Task: estimate the PBEsol+DMFT result for FeIr₃ [R3̄m].
Answer: electronic heat capacity coefficient γ 18.664 mJ/(mol K²)

Task: estimate the r2SCAN result for CeCr4Al8 [I4/mmm].
Answer: energy above hull 5 meV/atom, cohesive energy 3.88 eV/atom, states at Fermi level 0.35 per eV per atom, unenhanced Sommerfeld coefficient 10.8 mJ/(mol K²) and density 4.34 g/cm³

Task: estimate the r2SCAN result for Sc3Zn11 [Immm].
Answer: energy above hull 11 meV/atom, cohesive energy 2.33 eV/atom, states at Fermi level 0.48 per eV per atom, unenhanced Sommerfeld coefficient 16.0 mJ/(mol K²) and density 6.33 g/cm³

Q: What does r2SCAN give for WPd₅Pt₆ [Immm]?
A: The energy above hull is 0.0 meV/atom, the cohesive energy is 5.38 eV/atom, the states at Fermi level is 1.06 per eV per atom, the unenhanced Sommerfeld coefficient is 29.9 mJ/(mol K²), the density is 17.33 g/cm³ and the formation energy with spin-orbit coupling is -0.158 eV/atom.

Q: What does r2SCAN give for HfZr₂AuN [P4/mmm]?
A: The energy above hull is 91 meV/atom, the cohesive energy is 6.24 eV/atom, the states at Fermi level is 0.53 per eV per atom, the unenhanced Sommerfeld coefficient is 6.25 mJ/(mol K²), the density is 10.95 g/cm³ and the formation energy with spin-orbit coupling is -1.067 eV/atom.

Q: What does PBEsol+DMFT give for Ti₄SiC₂S [Amm2]?
A: The electronic heat capacity coefficient γ is 7.760 mJ/(mol K²).

Q: What does PET-OMAD-S (machine-learned potential) give for Al₃GaPAs₃ [R3m]?
A: The lowest optical phonon at the zone centre (negative if imaginary) is 54.58 cm⁻¹, the mean linear thermal expansion coefficient at 300 K is 4.314 10⁻⁶/K, the thermal expansion coefficient across the c axis at 300 K is 4.611 10⁻⁶/K, the thermal expansion coefficient along the c axis at 300 K is 3.718 10⁻⁶/K, the mean Grüneisen parameter at 300 K is 0.544 and the heat capacity at constant pressure at 300 K is 177.28 J/(mol K).

Q: What does r2SCAN give for Y₂ZnGa [P4/mmm]?
A: The energy above hull is 39 meV/atom, the cohesive energy is 3.68 eV/atom, the states at Fermi level is 0.68 per eV per atom, the unenhanced Sommerfeld coefficient is 6.40 mJ/(mol K²) and the density is 5.74 g/cm³.

Q: What does PBEsol+DMFT give for a (0001)-oriented Y₂Pd₆B surface [R3̄m] (d_slab = 9.3 Å)?
A: The electronic heat capacity coefficient γ is 11.781 mJ/(mol K²).

Q: What does r²SCAN+rVV10 give for Bi2SbTe [R-3m]?
A: The energy above hull is 84 meV/atom, the cohesive energy is 2.64 eV/atom, the states at Fermi level is 0.73 per eV per atom, the unenhanced Sommerfeld coefficient is 6.88 mJ/(mol K²), the density is 8.57 g/cm³ and the formation energy with spin-orbit coupling is -0.037 eV/atom.

Q: What does r2SCAN give for V2C [P-3m1]?
A: The vibrational entropy (50 K) is 0.9 J/(mol K), the vibrational entropy (100 K) is 7.2 J/(mol K), the vibrational entropy (200 K) is 27.3 J/(mol K), the vibrational entropy (298 K) is 46.5 J/(mol K), the vibrational entropy (600 K) is 89.7 J/(mol K) and the vibrational entropy (1000 K) is 126.0 J/(mol K).
In the lab, V2C (phase not stated) shows a standard entropy of 51 J/(mol K) (298 K).

Q: What does r2SCAN give for RuPt [P4/nmm]?
A: The lowest optical phonon at the zone centre (negative if imaginary) is 89.98 cm⁻¹, the mean linear thermal expansion coefficient at 300 K is 7.631 10⁻⁶/K, the mean Grüneisen parameter at 300 K is 2.430, the heat capacity at constant pressure at 300 K is 49.52 J/(mol K) and the entropy at 298.15 K is 69.40 J/(mol K).

Task: estimate the r2SCAN result for Y₃CoAu [C2/m].
Answer: energy above hull 127 meV/atom, cohesive energy 4.45 eV/atom, states at Fermi level 0.89 per eV per atom, unenhanced Sommerfeld coefficient 10.45 mJ/(mol K²), density 7.17 g/cm³ and formation energy with spin-orbit coupling -0.358 eV/atom

Task: estimate the r2SCAN result for Sr₄Ir₂In₃ [C2/m].
Answer: energy above hull 82 meV/atom, cohesive energy 3.60 eV/atom, states at Fermi level 0.57 per eV per atom, unenhanced Sommerfeld coefficient 12.15 mJ/(mol K²), density 6.71 g/cm³ and formation energy with spin-orbit coupling -0.412 eV/atom

Task: estimate the PBEsol+DMFT result for the (010) surface of Fe3Si4 [C2/m] (5.4 Å film).
Answer: electronic heat capacity coefficient γ 95.69 mJ/(mol K²)

Q: What does r2SCAN give for AlNbO₄ [P2/c]?
A: The lowest optical phonon at the zone centre (negative if imaginary) is 156.7 cm⁻¹, the mean linear thermal expansion coefficient at 300 K is 4.357 10⁻⁶/K, the mean Grüneisen parameter at 300 K is 0.967, the heat capacity at constant pressure at 300 K is 104.70 J/(mol K) and the entropy at 298.15 K is 83.10 J/(mol K).
When AlNbO4 (C2/m) is measured, the heat capacity is 98.88 J/(mol K) (polycrystal, 273 K, DSC).

Task: estimate the r²SCAN+rVV10 result for CaY₄Te₅ [I4/m].
Answer: energy above hull 36 meV/atom, cohesive energy 4.82 eV/atom, states at Fermi level 0.50 per eV per atom, unenhanced Sommerfeld coefficient 11.9 mJ/(mol K²), density 5.86 g/cm³ and formation energy with spin-orbit coupling -1.602 eV/atom

Q: What does PBEsol+DMFT give for infinite-layer SrCuO2 [P4/mmm] (-1.2% biaxial strain in the (100) plane)?
A: The electronic heat capacity coefficient γ is 2.732 mJ/(mol K²).

Task: estimate the PBEsol+DMFT result for HfTi₂Se₆ [C2/m] (-2.4% (001) biaxial strain).
Answer: electronic heat capacity coefficient γ 1.125 mJ/(mol K²)

Q: What does r²SCAN+rVV10 give for LaAcCuSe4 [P21/m]?
A: The energy above hull is 0.0 meV/atom, the cohesive energy is 5.06 eV/atom, the states at Fermi level is 0.08 per eV per atom, the unenhanced Sommerfeld coefficient is 1.26 mJ/(mol K²), the density is 6.92 g/cm³ and the formation energy with spin-orbit coupling is -1.772 eV/atom.

Q: What does r²SCAN+U, harmonic give for BaNiO₂ [Cmcm]?
A: The ratio of the lowest phonon gap's upper edge to its lower (1 if there is no gap) by r2SCAN+U is 1, the zero-point energy by r2SCAN+U is 55.9 meV per atom and the vibrational entropy at 298 K by r2SCAN+U is 98.8 J/(mol K).

Task: estimate the r2SCAN result for YAu₁₁Ga [C2/m].
Answer: energy above hull 59 meV/atom, cohesive energy 3.65 eV/atom, states at Fermi level 0.32 per eV per atom, unenhanced Sommerfeld coefficient 9.6 mJ/(mol K²), density 15.86 g/cm³ and formation energy with spin-orbit coupling -0.224 eV/atom

Task: estimate the r2SCAN result for MnFe₃Si₄ [R3].
Answer: energy above hull 24 meV/atom, cohesive energy 4.77 eV/atom, states at Fermi level 0.53 per eV per atom, unenhanced Sommerfeld coefficient 9.92 mJ/(mol K²) and density 6.25 g/cm³

Task: estimate the r2SCAN result for Rb₂NpO₅ [P4/mmm].
Answer: energy above hull 153 meV/atom, cohesive energy 4.73 eV/atom, states at Fermi level 0.40 per eV per atom, unenhanced Sommerfeld coefficient 7.52 mJ/(mol K²), density 4.73 g/cm³ and formation energy with spin-orbit coupling -2.302 eV/atom